Computed values

r2SCAN run on Sr2Zn2O2SeS [P3m1] (remark: signs depend on the cell's orientation) finished: piezoelectric strain coefficient (d15) = -12.4 pC/N, piezoelectric strain coefficient (d22) = 0.7 pC/N, piezoelectric strain coefficient (d31) = -4.3 pC/N, piezoelectric strain coefficient (d33) = 7.3 pC/N
MEAM (force field) run on V3Ni2 [I4/mmm], +1% uniaxial strain along [001] finished: lowest optical phonon at the zone centre (negative if imaginary) = 85.74 cm⁻¹
HSE06 run on K₂AuBr₂Cl₂ [Cmmm, #65], (001) biaxial strain, ε = -1% finished: lowest optical phonon at the zone centre (negative if imaginary) = 43.77 cm⁻¹
r2SCAN+rVV10 run on Mg2Cd3TeS4 [I-4m2], (100) surface, ending in Mg2Cd3TeS4 over Mg2Cd3TeS4, from the bulk band edges finished: surface electron affinity = 4.1 eV
r2SCAN+U run on lead titanium oxide Pb₅Ti₅O₁₄ [P1, #1] finished: bulk modulus = 59 GPa
r2SCAN run on lutetium bismuth oxide LuBiO₃ [C2/c, #15] finished: electrons per atom (filled shells, Bi 6p) = 1.4, band centre from the valence band top (filled shells, Bi 6p) = -3.05 eV, electrons per atom (filled shells, O 2p) = 5.0, band centre from the valence band top (filled shells, O 2p) = -1.99 eV
a learned potential, on a structure that the potential relaxed and DFT didn't run on lithium palladium germanide LiPd₅Ge₂ [I4/mcm, #140] finished: volume by a learned potential, on a structure that it relaxed and DFT didn't = 14.37 Å³ per atom, formation energy by a learned potential, on a structure that it relaxed and DFT didn't = -0.500 eV per atom, energy above rivals by a learned potential, on a structure that it relaxed and DFT didn't = 100 meV per atom
HSE06 run on Ti2NbCoIr2Al6 [Amm2] finished: volume = 14 Å³/atom
r2SCAN run on Ba2LaSbO6 [Fm-3m] finished: formation energy = -2.9 eV/atom
r2SCAN+rVV10 run on Na₂S₅ (disodium pentasulfide) [Pnma, #62] finished: volume = 22 Å³/atom; vs observed: volume = 23.19 Å³/atom (diffraction)
r2SCAN+rVV10 run on barium antimonate (10-11) covered by Ti₂AlC (0001) (remark: this method failed a lab check: work of separation) finished: work of separation = 5.65 J/m²
r2SCAN run on Cr₂HfTaC₂N₂ [C2/m, #12] finished: volume = 10 Å³/atom
r2SCAN run on cesium strontium tin iodide Cs₂SrSnI₆ [Pmn2₁, #31] finished: formation energy = -1.5 eV/atom
r2SCAN+U run on h-thulium orthoferrite (remark: 4f levels left out) finished: computed non-polar reference's band gap = 2.00 eV
r2SCAN+rVV10 run on Sr7W4O19 [C2/m], (20-1) surface finished: surface energy = 0.9 J/m2
r2SCAN+rVV10 run on cesium sodium magnesium hydride Cs₂NaMg₂H₇ [I4/mmm, #139] finished: energy above hull = 39 meV/atom, cohesive energy = 2.21 eV/atom, density = 3.08 g/cm³
HSE06 run on tin tungsten oxide Sn₃WO₆ [C2/m, #12] finished: computed band gap = 3.2 eV
r2SCAN run on Sc4FeZn [C2/c] finished: mean Bader basin volume (Sc) = 15.4 Å³, mean Bader basin volume (Fe) = 26.8 Å³, mean Bader basin volume (Zn) = 35.0 Å³
r2SCAN+rVV10 run on potassium neptunium oxide K₂NpO₄ [I4/mmm, #139] finished: bulk modulus = 70 GPa
r2SCAN+rVV10 run on BaSiN₂ (010) covered by monoclinic molybdenum dioxide (10-1) (remark: this method failed a lab check: work of separation) finished: work of separation = 0.912 J/m²
r2SCAN run on Ca₃Al₂O₆ (C3A) [I4/mmm, #139] finished: volume = 11 Å³/atom; vs observed: Ca3Al2O6 (Pm-3m): volume = 13.43 Å³/atom (diffraction)
r2SCAN run on zirconium gallium phosphide Zr₂GaP [P2₁/m, #11] finished: electrons per atom (filled shells, P 3p) = 3.5, band centre from the Fermi level (filled shells, P 3p) = -4.78 eV
r2SCAN run on lanthanum rhodium zinc arsenide La₂Rh₄ZnAs₃ [P-4m2, #115] finished: interband ε2 (0.5 eV) = 48, interband ε2 (0.75 eV) = 32, interband ε2 (1 eV) = 29, interband ε2 (1.25 eV) = 25, interband ε2 (1.5 eV) = 19, interband ε2 (2 eV) = 17
r2SCAN with HSE06 band edges run on hafnium titanium oxide Hf₇TiO₁₆ [P1, #1] (remark: only lower bounds) finished: p type limit above valence band = 1.08 eV, n type limit below conduction band = 0.06 eV
r2SCAN+SOC run on sodium thallium oxide NaTlO₂ [R-3m, #166] (remark: The undoped crystal's own electrons and holes change the coefficient by 10 μV/K or more up to 10¹⁹ per cm³ at 900 K, and the second set's often at heavier doping and lower temperature too. Those values hang on the gap, and on giving electrons and holes the same relaxation time. r2SCAN usually makes a gap too narrow. HSE06 gives these bands a gap of 1.80 eV) finished: undoped Seebeck coefficient (600 K) = -704 μV/K, undoped Seebeck coefficient (900 K) = -461 μV/K
r2SCAN run on intermetallic Hf₃IrCu₂Al₃ [P-62m, #189] finished: field gradient Vzz (Hf) = -12.7 ×10²¹ V/m², quadrupole coupling size (Hf) = 1037 MHz, highest NQR line (Hf) = 222 MHz, field gradient Vzz (Cu) = -3.15 ×10²¹ V/m², field gradient's asymmetry (Cu) = 0.00
r2SCAN+rVV10 run on F-43m AgI(110) on F-43m ScAuSn(110) finished: work of separation = 1.25 J/m², shortest distance across = 2.75 Å, interface dipole = 0.161 eV
r2SCAN+rVV10 run on C₁₁H₉F₃N₄O₂ [P-1, #2] finished: formation energy = -0.3 eV/atom
r2SCAN run on potassium copper hafnium sulfide KCuHfS₃ [Cmcm, #63] finished: bulk over shear modulus = 1.56, longitudinal sound speed = 4.14 km/s, transverse sound speed = 2.44 km/s, mean sound speed = 2.70 km/s, Debye temperature = 290 K, minimum lattice thermal conductivity = 0.65 W/(m K)
r2SCAN+rVV10 run on Y₈BTe₄S₃ [R-3m, #166] finished: field gradient Vzz (B) = -0.06 ×10²¹ V/m², field gradient's asymmetry (B) = 0.00, quadrupole coupling size (B) = 0.057 MHz, highest NQR line (B) = 0.029 MHz, field gradient Vzz (S) = -0.69 ×10²¹ V/m², field gradient's asymmetry (S) = 0.85
PBEsol run on Ti₂NP [P6₃/mmc, #194] finished: lowest optical phonon at the zone centre (negative if imaginary) = 166.7 cm⁻¹, resistivity from phonons at 300 K (in the basal plane) = 18.37 μΩ cm, resistivity from phonons at 300 K (along c) = 17.64 μΩ cm, electron-phonon coupling constant λ = 0.139, electrons' mean free path at 300 K = 16.57 nm
r2SCAN run on Be₃Zn₃SeTe₅ [P3m1, #156] finished: mean electron effective mass = 0.22 m_e